crystal & space group & case & functional & remark & result & measured \\
\hline
cubic Y$_4$AlSb & #216 & - & r2SCAN & - & electronic density of states at the Fermi level N(E$_F$) 0.47 per eV per atom & - \\
hexagonal CoPd$_2$Pt & #187 & - & r2SCAN & - & largest local moment 2.29 μ_B; saturation magnetic polarisation J$_s$ 0.62 T; absolute DOS spin polarization at E$_F$ 67 %; energy gain of the FM state over the most stable alternative spin configuration 16 meV per magnetic atom & - \\
orthorhombic CaTmCuSe$_2$S & #63 & - & r2SCAN & - & shortest Cu–S bond length 2.36 Å; shortest Cu–Se bond length 2.44 Å; shortest Tm–S bond length 2.74 Å; shortest Ca–S bond length 2.88 Å & - \\
cubic CsAlO$_2$ & #227 & - & r2SCAN + SOC & - & spin-splitting energy ΔE (VB) 0.00 meV; valence-band spin-splitting constant 0.00 eV Å; conduction-band spin splitting 0.00 meV; spin-splitting parameter α of the conduction band 0.00 eV Å & - \\
TaNb2Ga & Cmmm & - & r2SCAN & - & crystal density 10.44 g/cc; signed distance to the hull of all other phases (positive above) 117 meV per atom; cohesive energy 6.08 eV atom⁻¹; total DOS at the Fermi energy 0.76 per eV per atom & - \\
Ga5AlN6 & C222 & neutral F interstitial, 24-atom cell, from the pure elements & LDA & doubtful: it includes the strain energy of another functional's geometry & formation energy 1.0 eV & - \\
wurtzite BN & - & - & r2SCAN & without LO-TO splitting & highest Γ-point phonon frequency 1146 cm⁻¹ & BN (hexagonal, AA' stacking, P63/mmc): highest zone-centre phonon 1367 cm⁻¹ (infrared spectroscopy) \\
monoclinic HoYNBr$_3$ & #12 & - & r2SCAN+rVV10 & - & electron effective mass along [010] 0.79 m₀; electron effective mass along a direction 14° from [100] 1.4 m₀; electron mass 14° off the ab-plane normal 4.3 m₀ & - \\
Gd2Ir3Al9 & Cmcm & (001) surface, ending in 2 Al over Al & r2SCAN & - & E$_{vac}$ − E$_F$ 4.6 eV & - \\
orthorhombic ordered Ba$_{0.5}$Ca$_{0.5}$InN & #74 & keeping the BaSrIn$_2$N$_2$ lattice & PET-OMAD-S (machine-learned potential) & - & lowest optical phonon frequency at Γ (imaginary shown as negative) -156.8 cm⁻¹ & - \\
orthorhombic InO(OH) & #31 & conduction electrons & HSE06 + SOC & - & Seebeck coefficient (1e+18 cm⁻³ doping, 900 K) -472 μV K⁻¹; Seebeck coefficient (1e+19 cm⁻³ doping, 900 K) -278 μV K⁻¹; Seebeck coefficient (1e+20 cm⁻³ doping, 900 K) -110 μV K⁻¹ & - \\
monoclinic SrPtGeO$_5$ & #15 & p-type conduction & HSE06 + SOC & - & Seebeck coefficient (1e+18 cm⁻³ doping, 900 K) 794 μV K⁻¹; Seebeck coefficient (1e+19 cm⁻³ doping, 900 K) 595 μV K⁻¹; Seebeck coefficient (1e+20 cm⁻³ doping, 900 K) 396 μV K⁻¹; Seebeck coefficient (1e+21 cm⁻³ doping, 900 K) 193 μV K⁻¹ & - \\
monoclinic MnSbSe$_4$ & #12 & - & r2SCAN+rVV10 & - & elastic stiffness constant C$_{46}$ -4.0 GPa & - \\
orthorhombic ordered Ga$_{0.2}$Al$_{0.8}$P & #44 & Ga-on-Al antisite (Ga$_{\mathrm{Al}}$), Wyckoff position 4d (0, 0.4, 0), growth conditions most favorable for the defect & r2SCAN with HSE06 band edges & - & midgap formation energy 0.02 eV & - \\
Ti8Ga2C3N3 & P-3m1 & - & r2SCAN & metallic, and in good metals electrons carry most of the heat & B/G ratio 1.34; longitudinal sound velocity 8.59 km s⁻¹; sound velocity v$_T$ (shear mode) 5.25 km s⁻¹; average sound velocity 5.80 km s⁻¹; Debye temperature 764 K; minimum lattice thermal conductivity 2.1 W/mK & - \\
C3H8N10O & P-1 & - & r2SCAN+rVV10 & - & number of 2p electrons per nitrogen atom in filled states 3.5; barycentre of the filled part of the N 2p band referenced to the valence band edge E$_v$ -5.15 eV & - \\
tetragonal IrPtGa$_2$ & #123 & iridium-193 Mössbauer spectra & r2SCAN & - & Ir isomer shift δ (vs. Ir metal) -1.14 mm/s & - \\
monoclinic Ca$_3$AuGe$_3$ & #12 & - & r2SCAN & - & NN Ge–Ge separation 2.50 Å; shortest Au–Ge bond length 2.61 Å; shortest Ca–Ge bond length 3.09 Å & - \\
AmHP4O12 & P-1 & - & r2SCAN & - & theoretical minimum direct band gap 0.78 eV; theoretical energy gap including spin-orbit interaction 0.61 eV & - \\
Cu2Hg3SiS6 & P212121 & - & r2SCAN & - & E$_{form}$ -0.3 eV atom⁻¹ & - \\
tetragonal SrPd$_2$As$_2$ & #139 & - & r2SCAN+rVV10 & - & shear modulus G 40 GPa; Young modulus 104 GPa & - \\
triclinic CaMgP$_2$O$_7$ & #2 & - & r2SCAN & - & shortest P–O bond length 1.50 Å; shortest Mg–O bond length 2.07 Å; shortest Ca–O bond length 2.28 Å & - \\
orthorhombic Na$_2$TlBr$_5$ & #63 & - & r2SCAN+rVV10 & - & number of 6s electrons per thallium atom in filled states 1.2; barycentre of the filled part of the Tl 6s band referenced to the valence band edge E$_v$ -5.73 eV; number of 6p electrons per thallium atom in filled states 1.4; number of 4p electrons per bromine atom in filled states 5.5; barycentre of the filled part of the Br 4p band referenced to the valence band edge E$_v$ -1.42 eV & - \\
tetragonal Tl$_2$MnSnTe$_4$ & #121 & (100) face, 8.4 Å thick & HSE06 & not the ground state & theoretical bandgap energy 1.4 eV & - \\
tetragonal Sc$_2$CoCu$_2$ & #139 & - & r2SCAN & - & Sc local moment -0.20 μ_B; Co local moment 1.25 μ_B & - \\
orthorhombic TcOF$_3$ & #19 & - & HSE06 & - & theoretical minimum direct band gap 1.53 eV & - \\
hexagonal Y$_3$AgGa$_3$Ge$_2$ & #189 & - & r2SCAN & - & volume 20 Å³ per atom & - \\
Pt2Cu3Ga & C2/c & - & r2SCAN & - & 400–700 nm absorption cross section per volume of a sphere in water in the small-particle limit 20 μm²/μm³; 700–1350 nm absorption cross section per volume of a sphere in water in the small-particle limit 5.1 μm²/μm³ & - \\
triclinic C$_9$H$_7$NaO$_7$ & #2 & p-type conduction & r2SCAN + SOC & - & Seebeck coefficient (1e+18 cm⁻³ doping, 300 K) 674 μV K⁻¹; Seebeck coefficient (1e+19 cm⁻³ doping, 300 K) 476 μV K⁻¹; Seebeck coefficient (1e+20 cm⁻³ doping, 300 K) 278 μV K⁻¹; Seebeck coefficient (1e+21 cm⁻³ doping, 300 K) 84 μV K⁻¹ & - \\
TiB$_2$/BP(001) & - & - & r2SCAN & - & interface energy E$_{int}$ 2.03 J m-2 & - \\
tetragonal TaZnAl$_2$ & #119 & keeping the WZnAl$_2$ lattice & WC & - & theoretical bandgap energy 0.0 eV & - \\
triclinic Mg$_3$Zn$_{16}$AlO(OH)$_{20}$F$_{19}$ & #1 & (011) face & r2SCAN & perhaps lowered by a distortion & specific surface energy 0.7 J m-2 & - \\